{"formula": "SnTaO3", "sg": "C2", "xc": "DFT (r2SCAN)", "shear modulus of elasticity [GPa]": 37.2, "modulus of elasticity in tension [GPa]": 95.1, "Poisson's ratio": 0.28, "mass per unit volume [g/cc]": 6.91, "inverse volume compressibility [GPa]": 71.0, "universal anisotropy": 2.4}
{"formula": "lanthanum rhodium antimonide LaRh₆Sb₄", "sg": "P-6m2, hexagonal", "xc": "DFT (r2SCAN)", "shear modulus of elasticity [GPa]": 50.4, "modulus of elasticity in tension [GPa]": 137, "Poisson's ratio": 0.36, "mass per unit volume [g/cc]": 10.2, "inverse volume compressibility [GPa]": 163, "universal anisotropy": 0.01}
{"formula": "Ti-Ni-Zn compound Ti₃NiZn₂", "sg": "P4mm, tetragonal", "xc": "r²SCAN+rVV10", "shear modulus of elasticity [GPa]": 68, "modulus of elasticity in tension [GPa]": 176}
{"formula": "hafnium vanadium boride HfVB₂", "sg": "Amm2, orthorhombic", "xc": "DFT (r2SCAN)", "shear modulus of elasticity [GPa]": 183, "modulus of elasticity in tension [GPa]": 428, "Poisson's ratio": 0.17, "mass per unit volume [g/cc]": 9.48, "inverse volume compressibility [GPa]": 218, "universal anisotropy": 0.20}
{"formula": "cubic spinel GeO₄Zn₂", "xc": "DFT (r2SCAN)", "shear modulus of elasticity [GPa]": 74.9, "modulus of elasticity in tension [GPa]": 199, "Poisson's ratio": 0.33, "mass per unit volume [g/cc]": 6.15, "inverse volume compressibility [GPa]": 195, "universal anisotropy": 0.35, "experiment": "GeO4Zn2 (R-3): bulk modulus 117.8 GPa (powder, 295 K, synchrotron X-ray diffraction in a diamond anvil cell); GeO4Zn2 (hexagonal, R-3): density 4.82 g/cm³"}
{"formula": "Fe-Ga compound Fe₆Ga", "sg": "R-3m, rhombohedral", "xc": "DFT (r2SCAN)", "shear modulus of elasticity [GPa]": 71, "modulus of elasticity in tension [GPa]": 186}
{"formula": "titanium tantalum silicide Ti₂TaSi₆", "sg": "C222, orthorhombic", "xc": "DFT (r2SCAN)", "shear modulus of elasticity [GPa]": 144, "modulus of elasticity in tension [GPa]": 336, "Poisson's ratio": 0.16, "mass per unit volume [g/cc]": 5.82, "inverse volume compressibility [GPa]": 166, "universal anisotropy": 0.16}
{"formula": "Mg4In7Bi", "sg": "C2/m", "xc": "DFT (r2SCAN)", "shear modulus of elasticity [GPa]": 9.5, "modulus of elasticity in tension [GPa]": 26.5, "Poisson's ratio": 0.40, "mass per unit volume [g/cc]": 6.17, "inverse volume compressibility [GPa]": 41.6, "universal anisotropy": 1.5}
{"formula": "Zr-Al compound Zr₂Al₃", "sg": "Fdd2, orthorhombic", "xc": "r²SCAN+rVV10", "shear modulus of elasticity [GPa]": 77, "modulus of elasticity in tension [GPa]": 190}
{"formula": "zirconium bismuth telluride Zr₃Bi₂Te", "sg": "Cmcm, orthorhombic", "xc": "DFT (r2SCAN)", "shear modulus of elasticity [GPa]": 59.9, "modulus of elasticity in tension [GPa]": 148, "Poisson's ratio": 0.23, "mass per unit volume [g/cc]": 9.15, "inverse volume compressibility [GPa]": 91.7, "universal anisotropy": 0.27}
{"formula": "hafnium nickel silicide Hf₂Ni₃Si", "sg": "P6₃/mmc, hexagonal", "xc": "DFT (r2SCAN)", "shear modulus of elasticity [GPa]": 99.8, "modulus of elasticity in tension [GPa]": 255, "Poisson's ratio": 0.28, "mass per unit volume [g/cc]": 11.4, "inverse volume compressibility [GPa]": 192, "universal anisotropy": 0.15}
{"formula": "tantalum molybdenum oxide Ta₁₂MoO₃₃", "sg": "C2, monoclinic", "xc": "DFT (r2SCAN)", "shear modulus of elasticity [GPa]": 79.4, "modulus of elasticity in tension [GPa]": 209, "Poisson's ratio": 0.32, "mass per unit volume [g/cc]": 7.31, "inverse volume compressibility [GPa]": 189, "universal anisotropy": 1.3}
{"formula": "MgNiBN", "sg": "P4/nmm", "xc": "DFT (r2SCAN)", "shear modulus of elasticity [GPa]": 90.1, "modulus of elasticity in tension [GPa]": 230, "Poisson's ratio": 0.27, "mass per unit volume [g/cc]": 4.51, "inverse volume compressibility [GPa]": 168, "universal anisotropy": 0.32}
{"formula": "titanium vanadium lead carbide TiVPbC", "sg": "P-3m1, trigonal", "xc": "DFT-PBEsol", "shear modulus of elasticity [GPa]": 78, "modulus of elasticity in tension [GPa]": 196}
{"formula": "Fe-Rh-Ir compound FeRh₄Ir₄", "sg": "I4/mmm, tetragonal", "xc": "DFT (r2SCAN)", "shear modulus of elasticity [GPa]": 171, "modulus of elasticity in tension [GPa]": 433, "Poisson's ratio": 0.26, "mass per unit volume [g/cc]": 16.6, "inverse volume compressibility [GPa]": 304, "universal anisotropy": 0.33}
{"formula": "As₄TeY₅", "sg": "C2/m, monoclinic", "xc": "r²SCAN+rVV10", "shear modulus of elasticity [GPa]": 55.3, "modulus of elasticity in tension [GPa]": 135, "Poisson's ratio": 0.22, "mass per unit volume [g/cc]": 5.73, "inverse volume compressibility [GPa]": 80.7, "universal anisotropy": 0.65}
{"formula": "yttrium cobalt sulfide Y₆CoS₅", "sg": "C2/m, monoclinic", "xc": "DFT (r2SCAN)", "shear modulus of elasticity [GPa]": 53.6, "modulus of elasticity in tension [GPa]": 132, "Poisson's ratio": 0.23, "mass per unit volume [g/cc]": 4.80, "inverse volume compressibility [GPa]": 81.4, "universal anisotropy": 0.34}
{"formula": "Pd-Ag-Au compound Pd₂Ag₃Au₆", "sg": "C2/m, monoclinic", "xc": "DFT (r2SCAN)", "shear modulus of elasticity [GPa]": 30.4, "modulus of elasticity in tension [GPa]": 85.1, "Poisson's ratio": 0.40, "mass per unit volume [g/cc]": 15.3, "inverse volume compressibility [GPa]": 143, "universal anisotropy": 1.1}
{"formula": "calcium manganese selenide CaMnSe₂", "sg": "R-3m, rhombohedral", "xc": "DFT (r2SCAN)", "shear modulus of elasticity [GPa]": 34, "modulus of elasticity in tension [GPa]": 86}
{"formula": "Cd2SiS4", "sg": "I-42m", "xc": "r²SCAN+rVV10", "shear modulus of elasticity [GPa]": 14.7, "modulus of elasticity in tension [GPa]": 39.1, "Poisson's ratio": 0.33, "mass per unit volume [g/cc]": 3.73, "inverse volume compressibility [GPa]": 38.8, "universal anisotropy": 1.4}
{"formula": "Cu₂HgSe₃SnTe", "sg": "Cm, monoclinic", "xc": "r²SCAN+rVV10", "shear modulus of elasticity [GPa]": 20.4, "modulus of elasticity in tension [GPa]": 55.1, "Poisson's ratio": 0.35, "mass per unit volume [g/cc]": 6.58, "inverse volume compressibility [GPa]": 59.9, "universal anisotropy": 0.94}
{"formula": "AlLi₅Ni₄O₁₂Ti₂", "sg": "C2, monoclinic", "xc": "DFT (r2SCAN)", "shear modulus of elasticity [GPa]": 104, "modulus of elasticity in tension [GPa]": 257}
{"formula": "La-Sc-Ni compound LaScNi₂", "sg": "Amm2, orthorhombic", "xc": "DFT (r2SCAN)", "shear modulus of elasticity [GPa]": 24.7, "modulus of elasticity in tension [GPa]": 66.6, "Poisson's ratio": 0.35, "mass per unit volume [g/cc]": 6.46, "inverse volume compressibility [GPa]": 71.2, "universal anisotropy": 0.39}
{"formula": "Ba-Hg compound BaHg₂", "sg": "P6/mmm, hexagonal", "xc": "DFT (r2SCAN)", "shear modulus of elasticity [GPa]": 6.1, "modulus of elasticity in tension [GPa]": 16.9, "Poisson's ratio": 0.39, "mass per unit volume [g/cc]": 9.24, "inverse volume compressibility [GPa]": 20.6, "universal anisotropy": 1.6}